{"compound": "Ir2Rh2CoCa2B4", "space_group": "Fmmm", "method": "r2SCAN", "number of 2p electrons per boron atom in filled states": 2.6, "occupied B 2p band center relative to the Fermi level [eV]": -3.82}
{"compound": "alpha-AlAgO2", "system": "ε_[11-20] = +0.75%, uniaxial", "method": "HSE06", "unit-cell parameter c [Å]": 18.31, "ρ_calc [g/cc]": 6.246, "average nearest-neighbor distance ⟨d_NN⟩ [Å]": 1.962, "d_min(O–first shell) [Å]": 1.916, "first-shell O bond distance (max.) [Å]": 2.101, "avg. transverse strain ε_T [%]": -0.134, "measured": "unstrained AlAgO2 (3-layer polytype, R-3m): a = 2.89, c = 18.27 Å (powder)"}
{"compound": "NaHS3", "space_group": "P21", "method": "r2SCAN", "formation energy relative to the convex hull [meV per atom]": 39, "cohesive energy (E_coh) [eV/atom]": 2.90, "ρ_calc [g/cc]": 2.02}
{"compound": "MoGdO4Cl", "space_group": "C2/m", "method": "r2SCAN", "elastic stiffness constant C46 [GPa]": 3.3}
{"compound": "Rb2CuVS4", "space_group": "Fddd", "system": "(010) surface, 6.6 Å film", "method": "r2SCAN", "surface ionization energy [eV]": 4.34}
{"compound": "ZnCu2SiTe2Se2", "space_group": "C2", "method": "GW (G0W0 from r²SCAN)", "QP weight at the VBM": 0.72, "renormalisation factor Z at the conduction-band minimum": 0.77}
{"compound": "Ti3C2S", "space_group": "P63/mmc", "method": "r2SCAN", "Drude plasma frequency [eV]": 2.53, "square root of the mean-square Fermi velocity [×10⁵ m/s]": 3.68, "resistivity–mean free path product (ρλ) [×10⁻¹⁶ Ω m²]": 31.5, "ω_p,min [eV]": 2.35, "maximum plasma frequency [eV]": 2.62, "ρ_0λ along the best axis [×10⁻¹⁶ Ω m²]": 28.7}
{"compound": "AlIn2N3(11-20) slab", "space_group": "P-3m1", "system": "d_slab = 4.7 Å", "method": "r²SCAN+D4", "work function Φ [eV]": 4.55}
{"compound": "IrCu2Sr2O5", "space_group": "Cmmm", "method": "r2SCAN", "ρ_calc [g/cc]": 7.00, "energy relative to competing phases [meV per atom]": 120, "cohesive energy (E_coh) [eV/atom]": 4.86, "total density of states (TDOS) at E_F [per eV per atom]": 0.26}
{"compound": "Ce2Co2TiGeH2", "space_group": "P4mm", "method": "SevenNet-l3i5 (machine-learned potential)", "lowest Γ-point phonon frequency excluding acoustic modes (imaginary reported as negative) [1/cm]": 64.21}
{"compound": "Ba2MnF6", "space_group": "I4/mmm", "method": "r²SCAN+U", "average QTAIM atomic volume of Ba [Å3]": 23.9, "average QTAIM atomic volume of Mn [Å3]": 9.3, "average QTAIM atomic volume of F [Å3]": 14.2}
{"compound": "BiInAg", "space_group": "Immm", "method": "r²SCAN+rVV10", "DOS(E_F) [per eV per atom]": 0.42}
{"compound": "Pt2KSe3", "space_group": "R-3m", "system": "valence-band holes", "method": "r²SCAN + spin-orbit coupling", "remark": "The undoped crystal's own electrons and holes change the coefficient by 10 μV/K or more up to 10¹⁹ per cm³ at 900 K, and the second set's often at heavier doping and lower temperature too. Those values, of which some even have their sign reversed, hang on the gap, and on giving electrons and holes the same relaxation time. r2SCAN usually makes a gap too narrow. HSE06 gives these bands a gap of 1.44 eV", "Seebeck coefficient (1e+18 cm⁻³ doping, 600 K) [μV/K]": 693, "Seebeck coefficient (1e+19 cm⁻³ doping, 600 K) [μV/K]": 498, "Seebeck coefficient (1e+20 cm⁻³ doping, 600 K) [μV/K]": 302, "Seebeck coefficient (1e+21 cm⁻³ doping, 600 K) [μV/K]": 122}
{"compound": "Fe4VSc", "space_group": "F-43m", "system": "substitutional Lu on the Sc site, 1 out of 4", "method": "r2SCAN", "remark": "doubtful", "lattice constant a [Å]": 6.937, "doped-site bond distance d_avg, averaged over the 16 nearest neighbours [Å]": 2.928, "volume change per atom [%]": 1.163}
{"compound": "Ni3Ba2F10", "space_group": "C2/m", "method": "HSE06", "electronic contribution to the dielectric constant": 2.46, "refractive index (RI)": 1.57, "optical anisotropy Δn": 0.013, "normal-incidence reflectivity from ε_∞": 0.049, "clamped-ion polarisability [Å³ per formula unit]": 15.6}
{"compound": "β-LiVO5As", "method": "r²SCAN+U", "hole mass along the b-axis [m_e]": 5.0}